Computed values

With r²SCAN+D3(BJ), we obtain for TaS<sub>2</sub> (R-3m) (uniaxial strain ∥ [1-100]: -1.6%) (remark: without LO-TO splitting) a top optical phonon of 385 cm-1. Experimentally, unstrained TaS2 (2H, P63/mmc) has a highest zone-centre phonon of 400 cm⁻¹ (Raman spectroscopy).